Calculated properties

BeMn [Pm-3m] by r2SCAN -> magnetization M 1.39 μB/atom
In2AgS3Cl [Imm2], temperature: 300 by Boltzmann equation in r²SCAN -> BTE-calculated mean phonon thermal conductivity κph at room temperature using the r²SCAN functional 0.73 W/m·K
K3NaMgCl6 [R-3c] by r2SCAN -> cell volume per atom 26.3 Å³ per atom
Al2CuAg [Fm-3m] by LDA -> lowest optical phonon frequency at Γ (imaginary shown as negative) 95.16 1/cm
Zn2Pt3LiH [P4/mmm] by phonons alone in r²SCAN, at 300 K -> r2SCAN electron mean free path at room temperature 29.3 nm
Ga2Pr [P6/mmm], no spin by PBE -> cell volume per atom 23.2 Å³ per atom; vs expt.: Ga2Pr (P6/mmm): volume = 22.66 Å³/atom (diffraction)
CdCl2 [R-3m] by revPBE+D3(BJ) -> calculated VBM–CBM gap 3.62 eV; vs expt.: band gap = 6.4 eV (single crystal, near-normal-incidence reflectance)
Rb3Cu3As2 [R-3m] by r²SCAN+rVV10 -> pressure dependence of the mean index of refraction d⟨n⟩/dP 39.94 10⁻³ per GPa, highest photoelastic stress coefficient 88.1 per TPa, maximum M2 (longitudinal acoustic mode) 137.46 10⁻¹⁵ s³/kg, maximum Brillouin figure of merit n⁷p²/(ρv) 897.3 10⁻⁹ m² s/kg
Sr4TeS3 [Pm-3m] by WC -> harmonic mean of the directional hole effective masses 0.409 m₀
Ga6PdCe [P4/mmm] by PBE -> heat of formation -0.48 eV atom⁻¹
Ti7InH4 [P4/mmm] by PBEsol -> magnetization M 0.00 μB/atom
RuCaGe [P4/nmm] by PBEsol, at 300 K with vibrations -> finite-temperature volume V at room temperature (DFT-PBEsol, vibrations included) 20.38 Å³ per atom
sodium stannite [C2/m] by vdW-DF-cx -> cell volume per atom 16.6 Å³ per atom
Ti8O11 [P1] by r²SCAN+U -> heat of formation -2.98 eV atom⁻¹
MoNb2CN2 [P3m1] by PET-MAD-S 1.6 (machine-learned potential) -> lowest optical phonon frequency at Γ (imaginary shown as negative) 160.9 1/cm
LiLa2IrO6 [P21/c] by r2SCAN -> calculated smallest valence-to-conduction band separation at the same k-point 0.40 eV
ZnCdTe2 [R3m] by PBE -> calculated widest DOS gap near the Fermi level EF 0.661 eV, calculated E_LUMO − E_HOMO 0.661 eV
Sn2Ni3Mg2 [R3m] by r2SCAN -> magnetization M 0.00 μB/atom
Cd2STe [P-4m2] by PBEsol -> harmonic mean of the directional hole effective masses 0.143 m₀, isotropic shear modulus μ (Hill approximation) 14.87 GPa, Young's modulus E in the Hill approximation 40.59 GPa, elastic stiffness c11 77.06 GPa, elastic stiffness c12 30.78 GPa
TaKSe3 [Pnma] by HSE06 -> calculated VBM–CBM gap 0.00 eV
Ni2TaSe3 [P21/m] by PBEsol+DMFT at 600 K with a fixed double counting -> share of the density of states projected onto magnetic ions at the poorer gap edge in dynamical mean-field theory (0 if there is no gap or a wide band sets it) 0.0 %
NaMo6S8 [R-3] by r2SCAN -> density ρ 5.10 g/cc, ΔE vs. competing phases 6 meV per atom, cohesive energy (E_coh) 4.77 eV atom⁻¹, electronic DOS g(EF) 0.56 per eV per atom
CdTi3C [Pm-3m] by PET-OMat-S (machine-learned potential) -> heat of formation -0.48 eV atom⁻¹
antimony triiodide [P63/mmc] by HSE06 -> calculated VBM–CBM gap 2.28 eV; vs expt.: SbI3 (R-3): band gap = 2.2 eV